Computed values

We ran DFT-r2SCAN on Y4Ru3Rh in Pmmm and found that its E_hull is 19 meV/atom, its cohesion energy is 5.55 eV/atom, its DOS at the Fermi level is 0.56 per eV per atom, its γ_band is 10.56 mJ/(mol K²) and its density ρ is 8.07 g/cm3.
When CaCo2BP (100) in I4mm (3.6 Å thin film) is calculated with PBEsol+DMFT, the Sommerfeld coefficient γ is 22.125 mJ/(mol K²).
When ZrMoGe2Si2 in C2/m is calculated with PBEsol+DMFT, the Sommerfeld coefficient γ is 4.458 mJ/(mol K²).
We ran DFT-r2SCAN on SrAg2Si2 in I4/mmm and found that its isochoric heat capacity CV at T = 50 K is 44.0 J/(mol K), its isochoric heat capacity CV at T = 100 K is 82.0 J/(mol K), its isochoric heat capacity CV at T = 200 K is 109.0 J/(mol K), its isochoric heat capacity CV at T = 298 K is 117.0 J/(mol K), its isochoric heat capacity CV at T = 600 K is 122.5 J/(mol K) and its isochoric heat capacity CV at T = 1000 K is 124.0 J/(mol K).
We ran DFT-r2SCAN on NiPdCuGa in F-43m and found that its E_hull is 66 meV/atom, its cohesion energy is 4.18 eV/atom, its DOS at the Fermi level is 0.51 per eV per atom, its γ_band is 4.84 mJ/(mol K²) and its density ρ is 9.83 g/cm3.
When Zr6AlCrO2 in Amm2 (at 8 GPa) is calculated with PBEsol+DMFT, the Sommerfeld coefficient γ is 17.47 mJ/(mol K²).
When Ca2IrC in P4/mmm is calculated with DFT-r2SCAN, the E_hull is 49 meV/atom, the cohesion energy is 5.05 eV/atom, the DOS at the Fermi level is 0.44 per eV per atom, the γ_band is 4.16 mJ/(mol K²), the density ρ is 4.74 g/cm3 and the SOC-corrected formation energy is -0.318 eV/atom.
When ZnBeTe2 in Pmc21 is calculated with r2SCAN+rVV10, the isochoric heat capacity CV at T = 50 K is 32.8 J/(mol K), the isochoric heat capacity CV at T = 100 K is 58.8 J/(mol K), the isochoric heat capacity CV at T = 200 K is 81.2 J/(mol K), the isochoric heat capacity CV at T = 298 K is 90.0 J/(mol K), the isochoric heat capacity CV at T = 600 K is 96.8 J/(mol K) and the isochoric heat capacity CV at T = 1000 K is 98.8 J/(mol K).
When LaFe4Sb12 (Im-3) is measured, the band gap is 0 eV (a metal, no gap) and the Sommerfeld coefficient is 122.1 mJ/(mol K²) (at low temperatures, by thermal-relaxation calorimetry, on a polycrystal). We ran r2SCAN+DMFT at 600 K with a fixed double counting, paramagnetic on filled skutterudite LaFe4Sb12 and found that its gap in the paramagnetic DMFT spectral function is 0.0 eV, its ratio of the DMFT effective mass to the band mass is 1.46, its electronic specific heat coefficient γ per formula unit from dynamical mean-field theory is 43.0 mJ/(mol K²), its instantaneous local moment (DFT+DMFT) is 1.651 μB and its long-time μ_loc (DMFT) is 0.35 μB.
When Sc4Ni7Ge6 in Im-3m is calculated with DFT-r2SCAN, the E_hull is 26 meV/atom, the cohesion energy is 4.90 eV/atom, the DOS at the Fermi level is 0.67 per eV per atom, the γ_band is 26.9 mJ/(mol K²) and the density ρ is 7.00 g/cm3.
We ran r2SCAN+rVV10 on Ba6As2PO in P21/c and found that its E_hull is 91 meV/atom, its cohesion energy is 4.08 eV/atom, its DOS at the Fermi level is 0.32 per eV per atom, its γ_band is 7.5 mJ/(mol K²) and its density ρ is 4.95 g/cm3.
We ran DFT-r2SCAN on Sr2AgBiO6 in P21/c and found that its 50 K vibrational entropy is 23 J/(mol K), its 100 K vibrational entropy is 72 J/(mol K), its 200 K vibrational entropy is 168 J/(mol K), its 298 K vibrational entropy is 243 J/(mol K), its 600 K vibrational entropy is 400 J/(mol K) and its 1000 K vibrational entropy is 523 J/(mol K).